Simulation summary

With r2SCAN meta-GGA, we obtain for AsP₂SeY₄ in No. 10 a lattice parameter a of 7.013 angstrom, a b of 4.048 angstrom, a lattice constant c of 7.037 angstrom, a density ρ of 5.034 g/cm^3, a ⟨dNN⟩ of 2.834 angstrom and a β (conventional cell) of 109.3 °.
Calculations on Ca₂H₂O₃ in No. 164 (under uniaxial strain of -1.6% in the [112̄0] direction) with rev-vdW-DF2 yield a calculated Eg (direct) of 3.852 eV.
With DFT (PBEsol), we obtain for Pb₃S₂Te₂Zn in No. 156 a harmonic average of the effective mass of holes over crystal directions of 0.570 mₑ.
With r2SCAN+rVV10, we obtain for amorphous Al67Ba33 oxide (remark: a learned potential made the glass) an average Al Born effective charge Z* of 2.51 e, an average Ba Born effective charge Z* of 2.60 e and an average O Born effective charge Z* of -1.91 e.
With HSE06 hybrid DFT, we obtain for Ge₂NpSe₆Tl₃ in No. 12 a calculated bandgap of 0.00 eV.
Calculations on MgTe₄Zn₃ in No. 215 with r2SCAN+rVV10 yield a modulus of rigidity of 21 GPa and an elastic modulus of 54 GPa.
Calculations on Ir₇Sc₃Si₄ in No. 12 with r2SCAN meta-GGA yield a C46 of 8.0 GPa.
With HSE06 + SOC, we obtain for O₆Pt₃Zn in No. 65 an intrinsic electrical conductivity in the a direction divided by the relaxation time at 600 K of 9.4e-05 ×10¹⁸ per Ω m s, an intrinsic electrical conductivity in the a direction divided by the relaxation time at 900 K of 0.0051 ×10¹⁸ per Ω m s, an intrinsic electrical conductivity in the b direction divided by the relaxation time at 600 K of 0.00015 ×10¹⁸ per Ω m s, an intrinsic electrical conductivity in the b direction divided by the relaxation time at 900 K of 0.0073 ×10¹⁸ per Ω m s, a σcc/τ at zero doping and T = 600 K of 0.00076 ×10¹⁸ per Ω m s and a σcc/τ at zero doping and T = 900 K of 0.058 ×10¹⁸ per Ω m s.
With HISS, we obtain for a sheet of MoTe2 in P63mc (1 layer) a calculated bandgap of 1.55 eV. As measured, MoTe2 (2H, P63/mmc) has an optical gap of 0.96 eV (few layers, film, 3 layers, 8 K, FTIR transmittance).
Calculations on Cu₂NiRh in No. 99 with r2SCAN meta-GGA yield a R(450 nm) of 63 %, a R(550 nm) of 70 %, a R(633 nm) of 72 % and a R(650 nm) of 72 %.
With r2SCAN+rVV10, we obtain for AlPS₄ in No. 14 a hole DOS mass mdh of 2.7 mₑ, a hole effective density of states (Nv) at 300 K of 1.1e+20 cm^-3 and an energy separation between the two highest valence bands of 0.22 eV.
With r2SCAN+U, we obtain for Cu₂O₄Pt in No. 12 a mean Bader charge on copper atoms of 1.19 e, a mean Bader charge on platinum atoms of 1.63 e and a mean Bader charge on oxygen atoms of -1.00 e.
Calculations on CaLaPtCu in Amm2 with r2SCAN meta-GGA (remark: without LO-TO splitting) yield an ω_max(Γ) of 181 cm⁻¹.
With PBEsol+DMFT, we obtain for TiSn3S4Te4 in C2 a maximum dynamically screened moment of a d shell in the paramagnetic state of 0.031 μB, a largest instantaneous d-shell magnetic moment of 1.481 μB and an effective mass enhancement of 1.019.
Calculations on PuSe₂Tl in No. 194 with r2SCAN+rVV10 yield a spacing between the uppermost valence band and the next one of like spin of 0.53 eV.
Calculations on F₆GaLu in No. 148 with r2SCAN meta-GGA yield a static relative permittivity of 6.2.
With r2SCAN+rVV10, we obtain for AcI2F in R3m a number of 2p electrons per fluorine atom in filled states of 5.4 and an occupied F 2p band centre relative to the VBM of -4.72 eV.
Calculations on RbMgInP2 in C2/m with HSE06 hybrid DFT yield a calculated minimum direct band gap of 1.81 eV and a calculated energy gap including spin-orbit interaction of 1.78 eV.
Calculations on Cs₂NpSe₄Tm in No. 10 with r2SCAN+rVV10 yield a hole effective density of states (Nv) at 300 K of 4.4e+19 cm^-3, a spacing between the uppermost valence band and the next one of like spin of 0.17 eV and an energy distance to the opposite-spin VBM of 1.63 eV.
With r2SCAN meta-GGA, we obtain for Nb₃V₈W in No. 156 a bare intraband plasma frequency ħω_p of 2.90 eV, a smallest principal value of unscreened ħω_p of 2.11 eV, an energy of the lowest plasmon mode of 10.13 eV, a solar-weighted absorptance of an optically thick sample of 37 %, a visible light transmission (VLT) through a 10 nm film of 11 % and a hyperbolic bandwidth of 0.00 eV.
With r2SCAN meta-GGA, we obtain for In₃La₂Zn in No. 25 an ε1 at 633 nm of -3.2 and an imaginary dielectric function ε2(633 nm) of 18.
With r2SCAN meta-GGA, we obtain for CGaNbTa in No. 187 a resistivity–mean free path product along the worst axis of 32.2 ×10⁻¹⁶ Ω m².
Calculations on ZnGaAlTe2Se2 in P1 with r2SCAN+rVV10 and r2SCAN yield a maximum longitudinal piezoelectric stress coefficient of 0.12 C/m², a maximum longitudinal piezoelectric strain coefficient of 1.7 pC/N, a maximum shear piezoelectric charge constant of 2.8 pC/N, an abs(dh) of 0.6 pC/N, a maximum longitudinal g coefficient of 19.6 mV m/N and a maximum k_t² of 0.2 %.
With r2SCAN meta-GGA, we obtain for IrNi₂Sr₂ in No. 71 an average QTAIM atomic volume of Sr of 18.9 Å^3, an average QTAIM atomic volume of Ni of 19.0 Å^3 and an average QTAIM atomic volume of Ir of 28.8 Å^3.